Simulation summary

tetragonal ScZrNi2Sb2 in I-42d
functional: r2SCAN meta-GGA
volume: 18.9 Å³ per atom

CrB-type ThIr
functional: r2SCAN meta-GGA
volume: 23.4 Å³ per atom

tetragonal BaAuSb in I4_1md
functional: PET-MAD-S 1.6 (machine-learned potential)
volume: 31.4 Å³ per atom
experiment: BaAuSb (P63/mmc): volume 30.23 Å³/atom (diffraction)

rhombohedral MgLa2GeO6 in R-3
functional: PET-OMAD-S (machine-learned potential)
volume: 11.9 Å³ per atom

triclinic Hg5GaP2O in P-1
functional: r²SCAN+rVV10
volume: 23.2 Å³ per atom

monoclinic Mg6Cr5VO24 in P2_1/m
functional: r²SCAN+U
volume: 12.2 Å³ per atom

tetragonal Ru2NiSnSi2 in P4/mmm
functional: HSE06 hybrid DFT
volume: 13.3 Å³ per atom

monoclinic RbCaScS3 in P2_1/m
functional: r²SCAN+rVV10
volume: 23.5 Å³ per atom

MgPt2In in P4/mmm
functional: r²SCAN+SOC
volume: 16.5 Å³ per atom

tetragonal Pb2SeS in P4/mmm
functional: DFT-LDA
volume: 26.2 Å³ per atom

gallium nitride (GaN), +1% biaxial strain in the (10-10) plane
functional: HSE06 hybrid DFT
volume: 11.5 Å³ per atom
experiment: unstrained GaN (P63mc): volume 11.52 Å³/atom (diffraction)

tetragonal ZrCdGa2 in P4/mmm, at 1.5 GPa
functional: PET-MAD-S 1.6 (machine-learned potential)
volume: 18.0 Å³ per atom

inverse spinel MgGa2O4 in Imma
functional: r²SCAN+D3(BJ)-ATM
volume: 10.0 Å³ per atom

TlYS2 in R-3m
functional: r²SCAN+rVV10
volume: 25.8 Å³ per atom

tetragonal Hf2FeCu in P4/mmm
functional: AM05
volume: 15.6 Å³ per atom

tetragonal Sc2CuIn in P4/mmm, at 1 GPa
functional: DFT-LDA
volume: 18.2 Å³ per atom

IrSF in P42mc
functional: r²SCAN+rVV10
volume: 14.5 Å³ per atom

tetragonal CaAg6Ge2 in P4/mmm
functional: r²SCAN+SOC
volume: 19.1 Å³ per atom

monoclinic C8H14ClNO in P2_1
functional: r²SCAN+rVV10
volume: 8.9 Å³ per atom

cubic Rh2Sb in Fm-3m
functional: r2SCAN meta-GGA
volume: 17.9 Å³ per atom
experiment: Rh2Sb (Pnma): volume 15.89 Å³/atom (diffraction)

cubic Dy4PdGa12 in Im-3m
functional: r2SCAN meta-GGA
volume: 18.4 Å³ per atom

ThCr2Si2-type BaCu2S2
functional: MACE-MPA-0 (machine-learned potential)
volume: 19.8 Å³ per atom
experiment: BaCu2S2 (Pnma): volume 19.67 Å³/atom (diffraction)

Zn(NO3)2·2H2O in P21/c
functional: r²SCAN+rVV10
volume: 9.2 Å³ per atom
experiment: volume 9.81 Å³/atom (diffraction)

orthorhombic AgHSe in Aem2, +3% biaxial strain in the (100) plane
functional: r²SCAN+rVV10
volume: 20.6 Å³ per atom

tetragonal TbRuAsO in P4/nmm
functional: r2SCAN meta-GGA
volume: 16.4 Å³ per atom
experiment: volume 16.35 Å³/atom (295 K, diffraction)

orthorhombic Sr10Si10O in Immm
functional: r2SCAN meta-GGA
volume: 26.5 Å³ per atom

monoclinic BaCd3Sn2O8 in Pm
functional: vdW-DF3-opt2
volume: 13.8 Å³ per atom

tetragonal iron antimonate (FeSbO4) in I4_1md, +2.4% biaxial strain in the (001) plane
functional: DFT (PBEsol)
volume: 11.4 Å³ per atom

tetragonal CoPtCu2 in I4/mmm
functional: PET-OMat-S (machine-learned potential)
volume: 12.7 Å³ per atom

orthorhombic V4AlB5 in Amm2, at 3 GPa
functional: DFT (PBEsol)
volume: 9.3 Å³ per atom

rhombohedral SrNi3Sb3 in R-3c
functional: r2SCAN meta-GGA
volume: 21.2 Å³ per atom

hexagonal WTiC2 in P-6
functional: HSE06 hybrid DFT
volume: 11.1 Å³ per atom